Computed values

DFT-r2SCAN run on Sc3NiRu2In3 (P-62m) finished: electrons per atom (filled shells, In 5s) = 1.2, band centre from the Fermi level (filled shells, In 5s) = -5.98 eV, electrons per atom (filled shells, In 5p) = 2.3, band centre from the Fermi level (filled shells, In 5p) = -2.84 eV
DFT-r2SCAN run on tetragonal Mo4CuGa (I422) finished: density of states within about 0.2 eV of the Fermi level = 0.599 states/eV per atom, Drude plasma energy (mean over directions) = 2.523 eV, Drude plasma energy (in the basal plane) = 2.297 eV, Drude plasma energy (along c) = 2.924 eV, resistivity times mean free path, ρλ (mean over directions) = 26.63 10⁻¹⁶ Ω m², resistivity times mean free path, ρλ (in the basal plane) = 30.76 10⁻¹⁶ Ω m²
Boltzmann equation in r²SCAN+U, with O's mass set to 32 run on delafossite CuRhO2 (R-3m), temperature: 300, mass of: O, mass: 32.0 finished: share of the lattice thermal conductivity that is tunnelling between modes at 300 K by the Boltzmann equation in r2SCAN+U, with one element's mass changed = 0.14 %, share of the heat-carrying phonons' scattering that is by four-phonon collisions at 300 K by the Boltzmann equation in r2SCAN+U, with one element's mass changed = 18.6 %, free path beyond which half of the heat is carried at 300 K by the Boltzmann equation in r2SCAN+U, with one element's mass changed = 64.7 nm, lattice thermal conductivity along a at 300 K by the Boltzmann equation in r2SCAN+U, with one element's mass changed = 57.66 W/(m K), lattice thermal conductivity along b at 300 K by the Boltzmann equation in r2SCAN+U, with one element's mass changed = 57.66 W/(m K), lattice thermal conductivity along c at 300 K by the Boltzmann equation in r2SCAN+U, with one element's mass changed = 50.43 W/(m K)
DFT-r2SCAN run on tetragonal TaAu2 (P4/nmm) finished: density = 18.10 g/cm³, energy above competing phases = -2 meV/atom, cohesive energy = 5.03 eV/atom, states at Fermi level = 0.35 per eV per atom
EAM (force field) run on rhombohedral TiAlCu3 (R-3m), R-3m ordered phase, 57% dissimilar pairs finished: highest zone-centre vibration of the computed cell = 292.6 cm⁻¹
DFT-HSE06 run on La2PtSi3 (C2) finished: volume = 22 Å³ per atom
DFT-HSE06 run on orthorhombic LaTa3O9 (Pnma), vacant La site (Va_La) (remark: further charges may be stable) finished: transition level above valence band (-1/-3) = 1.23 eV, transition level below conduction band (-1/-3) = 3.07 eV
GW (G0W0 from r²SCAN) run on monoclinic LaVO4 finished: calculated least direct gap = 5.84 eV, quasiparticle weight at valence top = 0.75, quasiparticle weight at conduction bottom = 0.75, calculated band gap with spin-orbit coupling = 5.72 eV, calculated least direct gap with spin-orbit coupling = 5.84 eV [measured: optical gap 3.4 eV (roughly, from a Tauc plot that assumes an indirect gap, at room temperature, by diffuse reflectance, on a polycrystal)]
HSE06 with spin–orbit coupling run on monoclinic Y2MgTe4 (C2/m) finished: undoped conductivity over relaxation time (600 K) = 3.2e-05 ×10¹⁸ per Ω m s, undoped conductivity over relaxation time (900 K) = 0.0039 ×10¹⁸ per Ω m s
PET-OMat-S (machine-learned potential) run on orthorhombic RuCoAl (Cmcm) finished: shear modulus (Hill average) = 60.37 GPa, Young's modulus (Hill average) = 163.1 GPa, Poisson's ratio (Hill average) = 0.351, longitudinal speed of sound in a polycrystal = 5.747 km/s, transverse speed of sound in a polycrystal = 2.756 km/s, elastic Debye temperature = 392.1 K
DFT-r2SCAN run on DyPtSb (F-43m) finished: largest longitudinal e = 0.39 C/m², largest longitudinal d = 3.6 pC/N, largest shear d = 6.2 pC/N, size of hydrostatic d = 0.0 pC/N, largest longitudinal g = 20.5 mV m/N, largest thickness coupling k2 = 0.5 %
DFT-r2SCAN run on In4Ga3P3As4 (Cm) finished: lattice constant a = 7.141 Å, lattice constant b = 4.123 Å, lattice constant c = 23.77 Å